| Compound | Symmetry | System | Functional | Remark | Mean atomic volume [Å³ per atom] | expt. |
|---|---|---|---|---|---|---|
| In2TeS4 | C2/m | -1.5% biaxial strain in the (001) plane | PBEsol+D3(BJ) | doubtful: it relaxed to a cell whose proportions differ from the given one's by over 8% | 22.9 | - |
| IrNbPd | Cmcm, orthorhombic | - | r2SCAN meta-GGA | - | 15.6 | - |
| brownmillerite In$_{2}$O$_{5}$Sr$_{2}$ | Ima2, orthorhombic | -1.2% biaxial strain in the (100) plane | r2SCAN meta-GGA | - | 15.4 | unstrained In2O5Sr2 (Ima2): volume 15.46 Å³/atom (diffraction) |
| KNaS2O7 | P-1 | - | r2SCAN meta-GGA | - | 13.9 | volume 14.00 Å³/atom (diffraction) |
| Pt2SnBi | Pmmn | - | r2SCAN meta-GGA | - | 21.7 | - |
| PdZn$_{3}$ | I4/mmm, tetragonal | - | HSE03+SOC | - | 14.3 | - |
| Cs$_{2}$F$_{6}$MgRb | Fm$\bar{3}$m, cubic | - | r2SCAN meta-GGA | - | 19.9 | - |
| Ca8Sb5P | I-4 | - | r2SCAN+rVV10 | - | 28.8 | - |
| CoCr$_{2}$ | Fd$\bar{3}$m, cubic | -1.5% biaxial strain in the (111) plane | DFT-LDA | - | 10.6 | - |
| Ga$_{3}$InPt | P2$_{1}$/m, monoclinic | - | r2SCAN meta-GGA | - | 18.3 | - |
| C$_{12}$H$_{12}$CdI$_{2}$N$_{2}$ | C2/c, monoclinic | - | r2SCAN+rVV10 | - | 12.1 | - |
| BaMgPF | P4/nmm | - | r2SCAN meta-GGA | - | 22.1 | - |
| CuIrTa | Cmcm, orthorhombic | - | HSE06 hybrid DFT | - | 15.2 | - |
| C$_{7}$H$_{9}$N$_{3}$S | P2$_{1}$/c, monoclinic | - | r2SCAN+rVV10 | - | 9.7 | - |
| NbNi$_{5}$Zn$_{4}$ | P4/mmm, tetragonal | - | r2SCAN meta-GGA | - | 12.1 | - |
| Al2ScPd3 | P4/mmm | - | DFT (PBEsol) | - | 15.1 | - |